| crystal | symmetry | theory | remark | result | experimental value |
|---|---|---|---|---|---|
| orthorhombic Al11Ca28 | Imm2 | r²SCAN | - | enthalpy of formation -0.2 eV atom⁻¹ | - |
| monoclinic Mo2SiO7 | P2 | r2SCAN+rVV10 | - | enthalpy of formation -2.4 eV atom⁻¹ | - |
| rhombohedral CrAl3S6 | R3 | r²SCAN | - | frequency of the highest phonon mode 440 cm-1; ωLO,max at Γ 431 cm-1; ⟨ωph⟩ 269 cm-1; θD (from mean phonon frequency) 516 K; maximum phonon gap 0 cm-1; zero-point vibrational energy 50.0 meV atom⁻¹ | - |
| rhombohedral Mg2BiSbO6 | R3 | r²SCAN | signs depend on the cell's orientation | clamped-ion electro-optic coefficient r33 -0.80 pm/V; clamped-ion electro-optic coefficient r51 0.18 pm/V; clamped-ion electro-optic coefficient r11 -0.08 pm/V; clamped-ion electro-optic coefficient r41 0.00 pm/V; clamped-ion electro-optic coefficient r13 0.18 pm/V; clamped-ion electro-optic coefficient r22 0.48 pm/V | - |
| tetragonal Pt3PdCo4 | I4/mmm | MACE-MPA-0 (machine-learned potential) | - | atomic volume 13 Å³ per atom | - |
| tetragonal ZnAu3 | I4/mmm | r²SCAN | - | atomic volume 17 Å³ per atom | ZnAu3 (Cmce): volume 16.26 Å³/atom (diffraction) |
| Cu3O4 | P-1 | r²SCAN | - | calculated band-gap energy 0.0 eV | - |
| tetragonal Co2SrAsP | I4mm | r²SCAN | - | DOS at EF 0.50 per eV per atom | - |
| orthorhombic MnCs2Br4 | Pnma | HSE06 | - | electronic dielectric constant 2.82; optical index n 1.68; optical birefringence 0.023; electronic zero-frequency reflectivity R(0) 0.064; electronic polarisability 24.0 Å³ per formula unit | - |
| amorphous Hf–La–Mg–O (18.5 at.% Hf, 12.4 at.% La, 6.8 at.% Mg and 62.3 at.% O) | - | r2SCAN+rVV10 | a learned potential made the glass | density ρ 7.478 g cm⁻³; E 112.550 GPa; ⟨CN_cation⟩ 6.205; mean bond length 2.229 Å; energy of formation -3.623 eV atom⁻¹ | - |
| monoclinic bismuth oxide (11-1) on trigonal magnesium bromide (0001) | - | r2SCAN+rVV10 | - | work of separation 0.23 J/m^2; shortest distance across the interface 3.42 Å; interface dipole 0.13 eV | - |
| rhombohedral VCaCs2Br6 | R-3m | r2SCAN+U+rVV10 shifted to the HSE06 gap | - | E_onset (direct absorption, α = 1/μm) 4.94 eV; calculated absorption onset energy minus bandgap 0.81 eV; E_onset (direct absorption, α = 10/μm) 5.85 eV; coefficient of direct absorption for 589 nm light 0.00 per μm; limiting efficiency of a 0.5-micrometre-thick solar cell based on the direct absorption spectrum 0.0 % | - |